Calculated properties

When LiGe₂N₃ [Cmc2₁, no. 36] is calculated with r2SCAN+rVV10 with independent particles and HSE06's gap, at 589 nm, the birefringence at 589 nm, if that lies below the direct gap is 0.008 and the refractive index at 589 nm, if that lies below the direct gap is 2.21.

When half-Heusler ZrCoSb [F-43m] is calculated with r2SCAN, quasi-harmonic to first order, the mean linear thermal expansion at 300 K by r2SCAN is 7.8 10⁻⁶/K, the mean linear thermal expansion from 300 to 1000 K by r2SCAN is 8.2 10⁻⁶/K and the mean Grüneisen parameter at 300 K by r2SCAN is 1.62. Measurements on it find a linear thermal expansion coefficient of 8.8 10⁻⁶/K (polycrystal, 96% dense, 300 to 1073 K, push-rod dilatometer).

When CaNbAsSe [P6₃mc, no. 186] is calculated with HSE06, the computed band gap is 0.50 eV.

When MnCuZn [Imma, no. 74] is calculated with PBE, the density is 7.47 g/cm³, the energy above competing phases is 101 meV/atom, the cohesive energy is 2.81 eV/atom and the states at Fermi level is 0.07 per eV per atom.